compound & symmetry & system & method & remark & result & observed \\
\hline
Cs2RbCu2F7 & I4/mmm, no. 139 & - & r2SCAN+U & - & F 2p electron count per atom (filled states) 5.8; VBM-referenced center of mass of the occupied F 2p partial DOS -2.87 eV & - \\
WTiSiC3 & P3m1, no. 156 & - & r²SCAN & - & mean density of states in a window of roughly ±0.2 eV centred on EF 0.352 states/eV per atom & - \\
Cs3B6H12Se4Br & P63mc & - & r²SCAN & - & peak center of the strongest Raman line 2489 cm^-1; integrated intensity of the strongest Raman line as a percentage of the total 17; Raman efficiency of the strongest peak 150 ×10⁻⁹ per cm per sr; total Raman scattering efficiency S 910 ×10⁻⁹ per cm per sr; Tr(ε∞)/3 3.08 & - \\
Sr2ZnPN & P21/m & at 300 K & r²SCAN & - & median mean free path (MFP) of heat-conducting phonons 31 nm; median speed of heat-carrying phonons 2.5 km/s; κ-weighted median phonon relaxation time 11 ps & - \\
ScRh3Si7 & R-3c, no. 167 & dilute B(Si) center & r²SCAN & - & ΔH_sol at saturation 1.40 eV; solute misfit volume -6.5 Å³ per solute atom & - \\
Hg2CdTe3 & Cc & Hg vacancy, site 4a at 0 0.08 0 & r2SCAN+rVV10 with HSE06 band edges & further charges may be stable & ε(0/-2) − Ev 0.12 eV; Ec − ε(0/-2) 0.36 eV & - \\
Be on BP(001) & - & - & r²SCAN & - & interfacial energy γ 2.00 J m⁻² & - \\
Rb4K2BiAs & P-6m2, no. 187 & - & r2SCAN+rVV10 & - & main component Vzz of the EFG tensor at Bi 12.8 ×10²¹ V/m²; Bi-site field-gradient asymmetry parameter 0.00; magnitude of CQ(Bi) 130 MHz; highest Bi NQR frequency 21.7 MHz; main component Vzz of the EFG tensor at As -0.22 ×10²¹ V/m²; As-site field-gradient asymmetry parameter 0.00 & - \\
Y2AuZn16 & R3m, no. 160 & - & r²SCAN & - & avg. Im ε_inter for λ from 800 to 2500 nm 51 & - \\
SrPbZn2O2S2 & P3m1, no. 156 & - & rVV10 & - & lowest optical phonon frequency at Γ (imaginary shown as negative) 42.59 cm^-1 & - \\
bilayer Al2Si2O5(OH)4 & - & - & r2SCAN+rVV10 & this method failed a lab check: normal stiffness & normal stiffness 94.7 GPa/nm & - \\
LaAc2ThP4 & P2/m, no. 10 & - & r2SCAN+rVV10 & - & resistivity × MFP, worst axis 32.2 ×10⁻¹⁶ Ω m² & - \\
SrCaCo & C2/m, no. 12 & - & r2SCAN+rVV10 & - & largest sphere-integrated spin magnetisation 1.75 Bohr magnetons & - \\
X1-La2SiO5(100) grown on tetragonal Sr2ZnN2(110) & - & - & r2SCAN+rVV10 & - & W_sep 1.21 J m⁻²; shortest nearest-neighbour distance across the interface 2.49 Å; interface dipole (ID) -0.49 eV & - \\
RhZn5 & Cmmm, no. 65 & - & r²SCAN & - & first-neighbor distance r(Rh–Zn) 2.65 Å; Zn–Zn nearest-neighbor distance 2.65 Å & - \\
Al (aluminum) & I4/mmm, no. 139 & vanadium on a lattice site, substitution level 1/36 & HISS & - & mean density of states in a window of roughly ±0.4 eV centred on EF 0.335 states/eV per atom & - \\
La2Co & P-1, no. 2 & - & r²SCAN & - & total magnetic moment per atom 0.2 μB/atom & - \\
Ru7CuAl6 & P4/mmm & Cd substituting for Al (site 1 of 3), 8.33% Cd & HISS & - & mean density of states in a window of roughly ±0.4 eV centred on EF 0.614 states/eV per atom & - \\
KBrO3 (potassium bromate) & R3m, no. 160 & - & r²SCAN & without LO-TO splitting & highest-frequency Γ mode without LO–TO splitting 800 cm^-1 & - \\
wurtzite InAs & P63mc & - & PET-OMAD-S (machine-learned potential) & without LO-TO splitting & highest-frequency Γ mode without LO–TO splitting 209 cm^-1 & InAs (P63mc): highest zone-centre phonon = 217.2 cm⁻¹ (nanostructure, 78 K, Raman scattering) \\
Ti4GaAl5 & P4/m, no. 83 & - & r²SCAN & - & density ρ 4.18 g/cm3; formation energy with respect to competing phases 12 meV/atom; cohesive energy Ec 4.42 eV atom⁻¹; Fermi-level density of states 0.57 per eV per atom & - \\
Zn2InPN4 & I-4 & - & GGA-PBEsol & - & Hill-averaged shear modulus GH 84.15 GPa; Young's modulus E in the Hill approximation 217.6 GPa; c11 245.8 GPa; c12 129.4 GPa; c13 143.8 GPa & - \\
Ba3Pb2Cl10 & R-3m, no. 166 & - & r2SCAN+rVV10 & - & rms thermal displacement of Ba atoms parallel to c at 298 K 0.121 Å; Ba RMS displacement ⊥ c at 298 K 0.113 Å; rms thermal displacement of Pb atoms parallel to c at 298 K 0.136 Å; Pb RMS displacement ⊥ c at 298 K 0.186 Å; rms thermal displacement of Cl atoms parallel to c at 298 K 0.132 Å; Cl RMS displacement ⊥ c at 298 K 0.131 Å & - \\
Ni3CdB2 & C2/m, no. 12 & (001) slab, slab: large & r²SCAN & - & r²SCAN adsorption energy of H -0.27 eV; energy of adsorption of CH3 (r²SCAN meta-GGA) 0.80 eV; r2SCAN adsorption energy of H relative to that of CH3 -1.07 eV & - \\